Simulation summary

DFT-PBEsol gives antifluorite lithium selenide (uniaxial [111] strain of +1%) a lowest q = 0 optical phonon frequency ν_opt (minus sign if imaginary) of 274.8 cm⁻¹, a κl,avg (300 K) of 10.15 W m⁻¹ K⁻¹, a κph(300 K) perpendicular to the c axis of 10.08 W m⁻¹ K⁻¹, a c-axis κ_lat at 300 K of 10.30 W m⁻¹ K⁻¹ and an average lattice thermal conductivity of the isotopically pure crystal at 300 K of 11.02 W m⁻¹ K⁻¹.
DFT-r2SCAN gives NiAs-type RhBi [P63/mmc] a volume of 21.1 Å³/atom. Experiment gives it a volume of 20.55 Å³/atom (diffraction).